DFT results

r2SCAN run on In₂BaO₄ (Fd3̄m) finished: mean atomic volume = 16.1 Å^3/atom; vs experiment: In2BaO4 (P21/c): volume 14.68 Å³/atom (diffraction)
r²SCAN+rVV10 run on C7H4N4S (P21/c) finished: mean atomic volume = 11.3 Å^3/atom
r²SCAN+rVV10 run on NbCs₂Cl₅F (I4mm) finished: mean atomic volume = 29.3 Å^3/atom
r2SCAN run on KAgHF6 (P1) finished: mean atomic volume = 14.5 Å^3/atom